DFT results

Q: What does r²SCAN+U give for the lanthanum niobium vanadium oxide LaNbVO6 [C2]?
A: The m*_h (∥ [10−1]) is 3.9 m₀.

Task: estimate the PBEsol result for S5SeTeZn7 [R3m].
Answer: atomic volume 20.8 Å³ per atom

Q: What does r²SCAN+rVV10 give for an orthorhombic PtGeSe(010)/cubic BaSnO3(110) stack, coincidence cell 4?
A: The separation work is 0.851 J/m^2, the shortest interfacial contact distance is 2.17 Å and the interfacial dipole is 0.646 eV.

Q: What does r²SCAN+rVV10 give for Cl16Ge3Sn3 [P1]?
A: The atomic volume is 26.0 Å³ per atom.

Q: What does PBEsol give for the gallium aluminum nitride Ga2Al3N5 [I4/mmm] (P = 2 GPa)?
A: The atomic volume is 8.7 Å³ per atom.

Task: estimate the r²SCAN+rVV10 result for La2SbI2 [R-3m] (orbitals: I La Sb).
Answer: single-layer E_vac − E_VBM (E_vac − E_F for a metal) 3.92 eV, vacuum level offset ΔE_vac between the two sides of an isolated layer 0.00 eV, computed bulk-to-monolayer band-gap widening 0.00 eV, total magnetic moment per area of an isolated single layer 0 μB per nm² and exfoliation energy 12.8 meV Å⁻²

Task: estimate the r2SCAN result for the Mg-Rh-Al compound MgRh2Al [P4/mmm].
Answer: atomic volume 13.8 Å³ per atom

Q: What does r2SCAN give for a neutral vacancy on the N sublattice in CNTaW [P-6m2] (32-atom supercell)?
A: The near-Fermi-level density of states (DOS, window half-width ≈ 0.4 eV) is 0.309 states/eV per atom.

Task: estimate the r²SCAN and r²SCAN+rVV10 result for Cd4S3Se [Pmn2_1].
Answer: ε_∞ 5.63, lattice contribution to the permittivity ε_latt 3.35, refr. index 2.37, birefringence 0.019, optical reflectivity at photon energies below E_g 0.166 and high-frequency polarizability α_∞ 29.9 Å³ per formula unit
Measurements on CdSe0.25S0.75 (alloy, P63mc) find a refractive index of 2.32 (film, transmission).

Task: estimate the r2SCAN result for C2CaO6Sr [R-3].
Answer: G-modulus 27 GPa and modulus of elasticity in tension 72 GPa

Task: estimate the PBEsol result for Al2Li2S3Se [C2].
Answer: G_VRH 20.18 GPa, VRH-averaged elastic modulus E 52.73 GPa, polycrystalline Poisson's ratio ν (Hill average) 0.306, longitudinal wave speed c_L in a polycrystal 5.398 km/s and polycrystalline transverse sound velocity 2.853 km/s

Task: estimate the r²SCAN+SOC result for I2MnO6 [P2_1].
Answer: MAE/V 0.21 MJ/m³

Q: What does r²SCAN and r²SCAN+rVV10 give for B2O6U [C2/c]?
A: The static k value is 6.9.

Task: estimate the r2SCAN result for Ti2Pt9Sn [P4/mmm].
Answer: C11 337 GPa, C12 199 GPa, C13 193 GPa, C33 327 GPa, C44 98.1 GPa and C66 119 GPa

Q: What does r2SCAN give for CuV3O8 [P-1] (at 600 K)?
A: The phonon thermal conductivity in the a direction inside one 100 nm grain is 3.3 W/(m·K), the intragranular κ_lat along the b axis (grain size 100 nm) is 3.0 W/(m·K) and the lattice thermal conductivity κ_L of an individual 100 nm crystallite along the c axis is 2.4 W/(m·K).

Q: What does PET-OMAD-S (machine-learned potential) give for Ga3Al2P2Sb3 [R3m] (remark: without LO-TO splitting)?
A: The highest optical phonon frequency at Γ is 365 1/cm.

Task: estimate the HSE06 result for Nb on Ti's site in rutile TiO2 [P42/mnm] (remark: further charges may be stable).
Answer: trap level E_t − E_v (0/+1) 3.07 eV and trap depth E_c − E_t (0/+1) 0.33 eV
When TiO2 (phase not stated) is measured, the defect level below the conduction band is 0.05 eV (for Nb, donor, approximate ionization energy) and the defect level below the conduction band is 0.2 eV (for Nb, donor, impurity ionisation energy).

Q: What does rMS-RPBEl give for AsPPdRb2 [P2_1/m] (remark: doubtful)?
A: The orientationally averaged effective hole mass (harmonic average) is 0.819 m₀.

Q: What does HSE06 give for Al-site C adjacent to a vacancy on the Al sublattice in α-Al2O3 [R-3c] (remark: C_Al–v_Al(-3) may not be converged; v_Al can rearrange into a lower defect)?
A: The complex binding energy (positive means attraction) for C_Al^{0} + V_Al^{-3} ⇌ (C_Al-V_Al)^{-3} is 0.97 eV.

Task: estimate the r²SCAN+rVV10 shifted to the HSE06 gap result for GeNa2Se3 [P2_1/c].
Answer: computed absorption onset relative to the band gap 0.09 eV, threshold energy for direct absorption of 10 per micrometer 3.21 eV, optical absorption coefficient for vertical transitions at a wavelength of 589 nm 0.00 per μm and theoretical maximum power conversion efficiency of a 0.5 μm thick solar cell from direct absorption 7.4 %

Task: estimate the r2SCAN result for La8IrCu2 [C2/m].
Answer: shortest La–Ir distance 2.82 Å and shortest La–Cu distance 2.93 Å

Task: estimate the r²SCAN+rVV10 result for the magnesium telluride MgTe [P6_3/m].
Answer: highest phonon frequency ω_max 305 1/cm, phonon band center 156 1/cm, Debye temp. (from avg. phonon frequency) 300 K, widest gap in the phonon density of states 51 1/cm, zero-point vibrational energy (ZPVE) 29.1 meV/atom and mass-specific isochoric heat capacity at 298 K 0.309 J/g·K

Task: estimate the MACE-MPA-0 (machine-learned potential) result for SrOsRuO6 [P312].
Answer: lowest ω_opt(Γ) (< 0 if imaginary) 95.55 1/cm

Q: What does r²SCAN+rVV10 give for the indium tin bismuth antimonide InSn4Bi4Sb3 [P3m1]?
A: The plasma frequency anisotropy ω_p,mid/ω_p,max along the principal axes is 0.86, the solar-weighted absorptance of a planar surface is 15 %, the luminous transmittance in daylight (10 nm film) is 14 %, the quasi-static Q_LSPR (−ε_1/ε_2) at 633 nm is 1.61, the R at 633 nm is 85 % and the 633 nm reflectivity contrast between light polarizations is 3 points.